DFT results

DFT-HSE06 gives Sb at the Sn position (SbSn) in SnZnBaS4 in Fdd2 (Wyckoff position 16b at (0.11, 0.38, 0.75)) a charge-state transition level (0/+1) referenced to the VBM of 2.02 eV, a charge-state transition level (0/+1) under the CBM of 1.39 eV, a charge-state transition level (-1/0) referenced to the VBM of 2.20 eV and a charge-state transition level (-1/0) under the CBM of 1.22 eV.
r²SCAN+rVV10, from the optical spectrum predicts that YHfNi in P4/nmm has a ħω_p (Drude) of 3.31 eV.
r²SCAN+rVV10 predicts that the (131) surface of Ga2TlRbTe3 in P2/m has a surface formation energy of 0.29 J/m².
DFT-r2SCAN predicts that RuLiO3 in R3c has a mean atomic volume of 9.5 Å^3/atom.
AM05 predicts that Hg2Zn6S6TeSe in Imm2 (biaxially strained by +1.6% in the (001) plane) has an electron effective mass of 0.10 m0.
r²SCAN+D3(BJ) predicts that a two-dimensional structure of Sn3Ge2S5Se5 in Cm (number of layers: 2) has a cleavage energy of 0.33 J/m².
DFT-HSE06 predicts that CaAtF in P4/nmm has a calculated energy gap of 3.96 eV.
DFT-HSE06 predicts that calcium dioxide (CaO2) in Pa-3 has a calculated energy gap of 5.83 eV.
DFT-PBEsol predicts that the (110) surface of AlCu3Co in I4mm (3.8 Å thick film) has a total magnetic moment per atom of 0.38 μ_B/atom.
DFT (LDA) predicts that Cd4CaSr5 in P4/mmm (biaxially strained by +1% in the (001) plane) has a N(E) within ~0.2 eV of EF of 0.770 states/eV per atom.
r²SCAN+rVV10 predicts that Fe3Al2Si3(001) [P-1] with a TiSi2(001) [Fddd] overlayer has a shortest interatomic distance across the interface of 2.21 Å and an interface dipole of -0.66 eV.
r²SCAN+rVV10 predicts that non-crystalline 94SiO2-6CaO (mol%) (remark: a learned potential made the glass; this method failed its lab check; its conductivities tend to be low) has a harmonic Allen-Feldman heat conductivity at 300 K of 0.932 W/(m K) and a thermal diffusivity coefficient at 300 K of 0.541 mm²/s.
BLYP gives LaAlH6 in R-3m an E_form of -0.28 eV/atom.
When unstrained MoN (P63mc) is measured, the volume is 10.01 Å³/atom (diffraction). rev-vdW-DF2 gives molybdenum mononitride (MoN) in P63/mmc (-0.5% [0001] uniaxial strain) a mean atomic volume of 10.0 Å^3/atom.
DFT-HSE06 predicts that the (11-1) surface of Cs3NaPt2(CN)8·3H2O in C2/c (top layer N, then C, NH, Cs (out of CsC), C, H, Pt (out of PtN), a half layer of C2O2, N (out of PtN), C (out of CsC), Cs, N and H, from the bulk band edges) has a CBM depth below vacuum of 3.32 eV.
DFT-r2SCAN predicts that Ga2Sr3Ge3 in Cmcm has a mean atomic volume of 25.4 Å^3/atom.
r²SCAN+D3(BJ) predicts that Sr substituting for Ba (10-fold site) in Ba2CdS3 in Pnma (1 in 16) has an energy of substitution of 0.25 eV.
r²SCAN+U gives Co2O(PO4) in C2/c an rms atomic displacement of cobalt per Cartesian direction at 0 K of 0.040 Å, an rms atomic displacement of phosphorus per Cartesian direction at 0 K of 0.037 Å and an rms atomic displacement of oxygen per Cartesian direction at 0 K of 0.056 Å.
r²SCAN + SOC gives electrons in the conduction band of half-Heusler PdYSb in F-43m (remark: The undoped crystal's own electrons and holes change the coefficient by 10 μV/K or more up to 10¹⁸ per cm³ at 300 K, up to 10²⁰ at 600 K and up to 10²⁰ at 900 K, and the second set's often at heavier doping and lower temperature too. Those values, of which some even have their sign reversed, hang on the gap, and on giving electrons and holes the same relaxation time. HSE06 gives these bands a gap of 0.34 eV) a highest power factor normalised by the relaxation time at 300 K of 22 ×10¹⁰ W/(m K² s), a highest power factor normalised by the relaxation time at 600 K of 53 ×10¹⁰ W/(m K² s) and a highest power factor normalised by the relaxation time at 900 K of 89 ×10¹⁰ W/(m K² s).
DFT-HSE06 predicts that Cd2Mg2Se3Te in Cm has a calculated widest gap in the density of states around EF of 1.931 eV and a calculated HOMO-LUMO energy gap ΔEHL of 1.931 eV.
r²SCAN+rVV10 gives CrK2S3 in C2/c a ΔE_hull of 61 meV/atom, a cohesive energy Ec of 3.64 eV/atom and a theoretical density of 2.52 g/cm3.
DFT-r2SCAN predicts that Sc2Ba3O6 in I4/mmm has a percent expansion of the a axis for 1% volume expansion of 0.31 and a Δc/c0 in percent at a ΔV/V0 of 1% of 0.39.
DFT-HSE06 predicts that the (311) surface of L12-ordered Pt3Cr (3.5 Å thick film) has a WF of 4.80 eV.
r²SCAN+rVV10 shifted to the HSE06 gap predicts that Na3K2RbBr6 in C2/m has a refractive index extrapolated to infinite wavelength of 1.65, a high-frequency dielectric constant ε∞ of 2.73, a RI at 589 nm of 1.68, an optical birefringence (λ → ∞) of 0.005, a birefringence Δn at 589 nm of 0.005 and an Abbe number of 37.